First-principles data

Compound  Space group  Theory  Remark  Formation energy [eV/atom]  experiment
monoclinic W-Ir compound WIr₂  C2/m  vdW-DF3-opt1  doubtful: it includes the strain energy of another functional's geometry  -0.24  -
monoclinic RbPd₂Cl₈ (rubidium palladium chloride)  C2/m  r2SCAN+rVV10  -  -0.92  -
hexagonal Pa-Al compound PaAl₃  P6₃/mmc  GGA-PBEsol  -  -0.23  -
Pb3Zn3S2Se4  P-3m1  DFT-LDA  doubtful: it includes the strain energy of another functional's geometry  -0.44  -
monoclinic AlInGaTe₃ (aluminum indium gallium telluride)  C2/m  SCAN  doubtful: it includes the strain energy of another functional's geometry  -0.24  -
tetragonal FrCuBr₃ (francium copper bromide)  I4/mmm  r2SCAN+rVV10  -  -1.09  -
tetragonal Ag-Au-Zn compound AgAu₁₂Zn₃  P4/mmm  r2SCAN meta-GGA  -  -0.11  -
tetragonal Na-Au compound Na₅Au₃  I4/mcm  r2SCAN meta-GGA  -  -0.28  -
orthorhombic Mg-Cu-In compound Mg₂Cu₃In  Cmmm  GGA-PBEsol  -  -0.05  -
orthorhombic Y-Ni-Al compound YNi₆Al₆  Immm  r2SCAN meta-GGA  -  -0.60  -
monoclinic TlPb₂NpBr₈ (thallium lead neptunium bromide)  P2/m  r2SCAN+U  -  -1.32  -
orthorhombic SrPbO₃  -  mBEEF  doubtful: it includes the strain energy of another functional's geometry  -1.94  formation enthalpy -949.4 kJ/mol (powder, 298.15 K, isoperibol solution calorimetry in 6M HCl)
tetragonal ZnGa₂Te₄ (zinc gallium telluride)  P4̄2m  r2SCAN+rVV10  -  -0.44  -
trigonal Ba-Tl-Sn compound Ba₂Tl₃Sn  P3m1  r2SCAN meta-GGA  -  -0.53  -
rhombohedral IrPdGe₂Si₂  R3̄m  MACE-MPA-0 (machine-learned potential)  -  -0.23  -
orthorhombic Au₂SnS₂Se  Cmc2₁  GGA-PBEsol  -  -0.13  -
hexagonal Y-Mg-Cu-Au compound Y₃Mg₃CuAu₂  P6̄2m  r2SCAN meta-GGA  -  -0.57  -
orthorhombic Ca-La-Pt-Zn compound CaLaPt₂Zn₄  Amm2  r2SCAN meta-GGA  -  -0.71  -
orthorhombic Re₃B (rhenium boride)  Cmcm  r2SCAN meta-GGA  -  -0.23  -
orthorhombic B₂NP  Pmn2₁  HSE06 hybrid DFT  -  -0.35  -
orthorhombic Ru₂GaB (ruthenium gallium boride)  Cmcm  r2SCAN meta-GGA  -  -0.36  -
CsCa(NO2)3  R3  r2SCAN meta-GGA  -  -1.10  -
triclinic Mn₂Au₂O₅ (manganese gold oxide)  P1̄  r2SCAN+U  -  -1.24  -
monoclinic KMgCuS₂ (potassium magnesium copper sulfide)  P2/c  DFT-LDA  doubtful: it includes the strain energy of another functional's geometry  -1.07  -